Task: estimate the non-SCC DFTB+LJ (tight binding) result for C16H8N2 [P-1, No. 2] (2 GPa).
Answer: calculated lowest direct bandgap 2.089 eV

Q: What does GW (G₀W₀@r2SCAN) give for CdInCsCl6 [P312, No. 149]?
A: The calculated lowest direct bandgap is 6.403 eV.

Q: What does HSE give for BiGa2Ir4Nb4Sb [I-4, No. 82] ([110], [001] shear strain component = +2.25%)?
A: The calculated lowest direct bandgap is 1.031 eV, the directionally averaged hole effective mass (harmonic mean) is 0.463 mₑ, the strain energy is 2.637 meV atom⁻¹ and the tangential stress is 1.974 GPa.

Task: estimate the HSE result for Sn2BiNaO6 [C2/m, No. 12].
Answer: calculated lowest direct bandgap 3.586 eV and directionally averaged hole effective mass (harmonic mean) 1.941 mₑ

Task: estimate the GGA-PBEsol result for Bi2CaO6 [P-31m, No. 162] (-1% isotropic strain within the (0001) plane).
Answer: calculated lowest direct bandgap 1.538 eV

Q: What does r²SCAN give for HRhO2 [Pmn2_1, No. 31]?
A: The calculated lowest direct bandgap is 0.954 eV.

Task: estimate the DD-r2SCANH+SOC result for ordered Ta0.5Nb0.5CoSi [P-4m2, No. 115] (-1.5% isotropic strain within the (001) plane) (remark: doubtful: the step to a band edge, which was taken from another method's bands, may not hold here).
Answer: calculated lowest direct bandgap 1.709 eV

Task: estimate the HSE result for Hg2PdK2Cl8 [C2/m, No. 12].
Answer: calculated lowest direct bandgap 3.480 eV

Q: What does HSE give for MgAu2SiS4 [Pmn2_1, No. 31]?
A: The calculated lowest direct bandgap is 2.805 eV.

Q: What does HSE give for orthorhombic SnWO4 ([001], [100] shear strain component = +3%)?
A: The calculated lowest direct bandgap is 2.255 eV, the strain energy is 1.218 meV atom⁻¹ and the tangential stress is 0.875 GPa.
Experimentally, unstrained SnWO4 (β (cubic), P213) has a band gap of 2.7 eV (direct, approximate).

Task: estimate the HSE result for the (010) facet of HgCu2SiSSe3 [Cm, No. 8] (4.0 Å thick film).
Answer: calculated lowest direct bandgap 2.557 eV

Task: estimate the GGA-PBEsol result for ordered BeZn1.5Cd0.5Se2Te [P1, No. 1].
Answer: calculated lowest direct bandgap 1.438 eV

Q: What does GGA-PBEsol give for Ag5H4F [R-3m, No. 166] (using the Na5H4F cell parameters) (remark: doubtful: the gap is so narrow that the bands may be crossed or inverted)?
A: The calculated lowest direct bandgap is 0.220 eV.

Q: What does SOGGA give for SnCsH2Br [Cm, No. 8]?
A: The calculated lowest direct bandgap is 1.972 eV.

Q: What does DD-r2SCANH give for ordered Cs0.5Li1.5S [P-4m2, No. 115]?
A: The calculated lowest direct bandgap is 4.249 eV.

Task: estimate the HSE06@PBE result for GaAl2Sb3 [P3m1].
Answer: calculated lowest direct bandgap 1.133 eV

Task: estimate the HSE result for Ag3AuZn2O8 [P-1].
Answer: calculated lowest direct bandgap 2.292 eV

Q: What does DD-r2SCANH give for ordered Ga0.75Al0.25N [P3m1, No. 156] (+1.2% isotropic strain within the (0001) plane)?
A: The calculated lowest direct bandgap is 4.013 eV.
Experiment gives Ga0.75Al0.25N (alloy, P63mc) a band gap of 3.95 eV (film, 106 nm, 300 K, spectroscopic ellipsometry).

Q: What does HSE give for silver bromide [P6_3mc, No. 186] (3 GPa)?
A: The calculated lowest direct bandgap is 2.139 eV.
When AgBr (phase not stated) at ambient pressure is measured, the smallest direct gap is 4.44 eV (4.2 K, exciton peak plus binding energy, optical absorption).

Task: estimate the r2SCAN+rVV10 result for InGaSSe [R3m] (-1.6% biaxial strain in the (0001) plane).
Answer: calculated lowest direct bandgap 1.450 eV

Task: estimate the LDA result for AgLi3Br2 [I4/mmm, No. 139].
Answer: calculated lowest direct bandgap 0.433 eV

Task: estimate the LDA result for VCa2AsO7 [Cm, No. 8] (-0.5% uniaxial deformation along [100]).
Answer: calculated lowest direct bandgap 3.602 eV

Task: estimate the GGA-PBEsol result for KLaSe2 [R-3m].
Answer: calculated lowest direct bandgap 2.503 eV

Task: estimate the HSE result for Tl2NaSbO4 [I-4].
Answer: calculated lowest direct bandgap 3.295 eV

Q: What does HSE give for Pb4SSe2Te [C2/m] (+1.5% biaxial strain in the (001) plane)?
A: The calculated lowest direct bandgap is 0.856 eV.

Task: estimate the DD-r2SCANH result for CdMgZnSSe2 [Cc] (+1.5% uniaxial strain along [010]).
Answer: calculated lowest direct bandgap 3.242 eV

Q: What does GGA-PBEsol give for cubic aluminum arsenide?
A: The calculated lowest direct bandgap is 1.883 eV.
Measurements on AlAs (F-43m) find a smallest direct gap of 3.03 eV (zincblende, 300 K, excitonic gap, high impurity content, photoluminescence).

Q: What does HSE give for ordered LiSn0.5Ge0.5Se1.5S0.5 [Cm, No. 8] (+0.8% isotropic strain within the (100) plane)?
A: The calculated lowest direct bandgap is 2.321 eV.

Q: What does LDA give for ordered Cd0.25Zn0.75S [Amm2, No. 38] (+0.8% isotropic strain within the (001) plane)?
A: The calculated lowest direct bandgap is 1.607 eV.
Experimentally, Cd0.25Zn0.75S (alloy, P63mc) has a band gap of 3.2 eV (film, optical absorption).

Task: estimate the GGA-PBEsol result for Al4NP2Sb [P-4m2, No. 115] (+1.6% isotropic strain within the (110) plane) (remark: doubtful: the gap is so narrow that the bands may be crossed or inverted).
Answer: calculated lowest direct bandgap 0.047 eV

Q: What does BLYP give for zinc-blende boron phosphide [F-43m, No. 216] (-2% uniaxial deformation along [110])?
A: The calculated lowest direct bandgap is 3.205 eV.
When BP (F-43m) is measured, the smallest direct gap is 4.25 eV (film, photo- and electroreflectance).

Task: estimate the HSE06+D3 result for CH3Cl [Cmc2_1, No. 36] (4.5 GPa).
Answer: calculated lowest direct bandgap 7.596 eV